formula	symmetry	experiment	functional	volume [A^3/atom]
PdPt2F9	C2, no. 5	-	DFT-r2SCAN	13.7
NaInCr2O8·2H2O	C2/m, no. 12	volume 11.40 Å³/atom (293 K, diffraction)	DFT-r2SCAN	11.3
LaIrAs	I41md, no. 109	-	DFT-PBEsol	21.6
Zn4SeSTe2	Aem2	-	DFT-HSE06	25.0